1. NbTaW$_{2}$ in P4/mmm: DFT-PBEsol (remark: without LO-TO splitting) maximum zone-center phonon frequency (no LO-TO splitting) 242 cm⁻¹
2. ScVO4 in P2/c: r2SCAN+rVV10 (remark: without LO-TO splitting) maximum zone-center phonon frequency (no LO-TO splitting) 869 cm⁻¹; vs experiment: ScVO4 (I41/a): highest zone-centre phonon = 826.1 cm⁻¹ (powder, Raman)
3. AgPbMgF5 in Pbcn: DFT (r2SCAN) (remark: without LO-TO splitting) maximum zone-center phonon frequency (no LO-TO splitting) 545 cm⁻¹
4. LiNaPb$_{2}$Te$_{3}$ in R3m: DFT (r2SCAN) (remark: without LO-TO splitting) maximum zone-center phonon frequency (no LO-TO splitting) 314 cm⁻¹
5. NaInSe2 in R-3m: DFT (r2SCAN) (remark: without LO-TO splitting) maximum zone-center phonon frequency (no LO-TO splitting) 204 cm⁻¹
6. cubic CdF$_{2}$, -1% [001] uniaxial strain: DFT-PBEsol (remark: without LO-TO splitting) maximum zone-center phonon frequency (no LO-TO splitting) 316 cm⁻¹; vs experiment: unstrained CdF2 (Fm-3m): highest zone-centre phonon = 315 cm⁻¹ (300 K, Raman scattering)
7. Mg3In2 in R-3m: DFT-PBEsol (remark: without LO-TO splitting) maximum zone-center phonon frequency (no LO-TO splitting) 220 cm⁻¹
8. B1 InN, pressure: 3 GPa: SevenNet-0 (machine-learned potential) (remark: without LO-TO splitting) maximum zone-center phonon frequency (no LO-TO splitting) 290 cm⁻¹; vs experiment: InN (F-43m): highest zone-centre phonon = 457 cm⁻¹ (film, Raman scattering)
9. Ge$_{5}$Si in P-3m1: GFN1-xTB (tight binding) (remark: without LO-TO splitting) maximum zone-center phonon frequency (no LO-TO splitting) 315 cm⁻¹
10. c-BN, (001) biaxial strain, ε = -1.5%: DFT-PBEsol (remark: without LO-TO splitting) maximum zone-center phonon frequency (no LO-TO splitting) 1080 cm⁻¹; vs experiment: unstrained BN (zinc blende, F-43m): highest zone-centre phonon = 1055 cm⁻¹ (UV Raman)
11. γ-AlTi, pressure: 4 GPa: DFT (LDA) (remark: without LO-TO splitting) maximum zone-center phonon frequency (no LO-TO splitting) 335 cm⁻¹
12. InAlP2 in P-4m2: DFT-PBEsol (remark: without LO-TO splitting) maximum zone-center phonon frequency (no LO-TO splitting) 413 cm⁻¹